First-principles data

1. Se2Si in Cmc2_1: r²SCAN+rVV10 Si 3p electron count per atom (filled states) 2.3, Se 4p electron count per atom (filled states) 4.4, band center ε_4p − E_VBM of occupied Se states -3.13 eV
2. NSbSr4Te in Cmcm, hole transport: r²SCAN with spin–orbit coupling (remark: The undoped crystal's own electrons and holes change the coefficient by 10 μV/K or more up to 10¹⁹ per cm³ at 900 K, and the second set's often at heavier doping and lower temperature too. Those values hang on the gap, and on giving electrons and holes the same relaxation time. r2SCAN usually makes a gap too narrow. HSE06 gives these bands a gap of 1.09 eV) maximum PF/τ at 300 K 7.0 ×10¹⁰ W/(m K² s), maximum PF/τ at 600 K 20 ×10¹⁰ W/(m K² s), maximum PF/τ at 900 K 35 ×10¹⁰ W/(m K² s)
3. CCuNS in P6_3mc, +3.6% [0001]/[1-100] shear strain: DFT-r2SCAN calculated band-gap energy 2.2 eV; vs expt.: unstrained CCuNS (P63mc): band gap = 3.6 eV
4. MgN4WZn2 in I-42m: DFT-HSE06 calculated band-gap energy 3.6 eV
5. La2Mg5Zn12 in R-3m: DFT-r2SCAN mean Bader charge on lanthanum atoms 1.37 e, mean Bader charge on magnesium atoms 1.43 e, mean Bader charge on zinc atoms -0.82 e
6. MgIrZn in I4mm: DFT-PBEsol Debye temperature Θ_D from the average sound velocity 333.1 K
7. Sr3RhZn2 in Pnma: DFT-r2SCAN average Bader volume per Sr atom 24.2 Å³, average Bader volume per Rh atom 32.9 Å³, average Bader volume per Zn atom 37.7 Å³
8. HfIrPdZn in F-43m: DFT-r2SCAN mean Bader charge on hafnium atoms 1.82 e, mean Bader charge on iridium atoms -1.48 e, mean Bader charge on palladium atoms -0.72 e, mean Bader charge on zinc atoms 0.38 e
9. WRuAl in Cmcm: DFT-r2SCAN mean Bader charge on tungsten atoms -0.08 e, mean Bader charge on ruthenium atoms -1.86 e, mean Bader charge on aluminum atoms 1.94 e
10. MgZnHg2Te4 in I-42m: DFT-r2SCAN calculated lowest direct band-gap energy E_dir 0.760 eV
11. Sn2Ti3V3 in R32: DFT-r2SCAN minimum titanium–vanadium bond distance d_min 2.57 Å, minimum titanium–tin bond distance d_min 2.86 Å
12. CoTiV4O12 in C2: r²SCAN+U Co-site V_zz -8.89 ×10²¹ V/m², (V_xx − V_yy)/V_zz at the Co site 0.31, modulus of the cobalt nuclear quadrupole coupling e²Qq/h 90.3 MHz, highest zero-field quadrupole resonance frequency of the Co nuclei 19.2 MHz, Ti-site V_zz 2.12 ×10²¹ V/m², (V_xx − V_yy)/V_zz at the Ti site 0.57
13. Sn2Sr in R-3m: DFT-r2SCAN density of states at the Fermi level 0.13 per eV per atom
14. Co2InMnN in P4/mmm: DFT (LDA) (remark: doubtful) spin-orbit-induced magnetic anisotropy energy (positive for an easy axis) -0.092 meV per atom, MAE per unit volume (positive for easy-axis anisotropy) -1.314 MJ/m³, orbital moment of the most magnetic element 0.012 Bohr magnetons
15. baddeleyite-type HfO2, defect pair of Hf-site Zr and F in an interstitial position: PBE0 (remark: Zr_Hf–F_i can rearrange into a lower defect; F_i can rearrange into a lower defect) complex binding energy (Zr_Hf^× + F_i′ → (Zr_Hf-F_i)′, > 0 is attractive) 0.06 eV
16. Hf5TaN6 in C2/m: DFT-r2SCAN ε_2^inter(3 eV) 1.9, ε_2^inter(5 eV) 1.9
17. ordered MgSe0.25Te0.75 in I-42m, under biaxial strain of -1.6% in the (001) plane: DFT-PBEsol average volume per atom 31 Å³ per atom
18. O12Ru2Sr7 in P2_12_12: DFT-r2SCAN modulus of rigidity (G) 46 GPa, Young modulus 120 GPa
19. CsGaGeO4 in P6_3: DFT-r2SCAN E_f -2.0 eV per atom
20. Co3IrZr4 in Pmmm: DFT-r2SCAN C11 225 GPa, C12 119 GPa, C13 114 GPa, C22 237 GPa, C23 101 GPa, C33 232 GPa
21. MoRh6Sc in P4/mmm: DFT-r2SCAN CIE L* 86, CIELAB red-green coordinate a* 2, CIE b* 1, metric chroma C*_ab 2
22. Ir3MgSc4 in R-3m: DFT-r2SCAN Sc 3d electron count per atom (filled states) 1.9, scandium 3d band centre (filled states only, Fermi level at zero) -2.42 eV, Ir 5d electron count per atom (filled states) 8.1, iridium 5d band centre (filled states only, Fermi level at zero) -2.87 eV
23. monoclinic PdSe2, (110) surface plane, top layer half a layer of Pd, then Se, from the bulk band edges: DFT-r2SCAN surface ionization potential 5.2 eV
24. beta-FeSi2: DFT-r2SCAN average on-site harmonic force constant for iron 304 N/m, average on-site harmonic force constant for silicon 231 N/m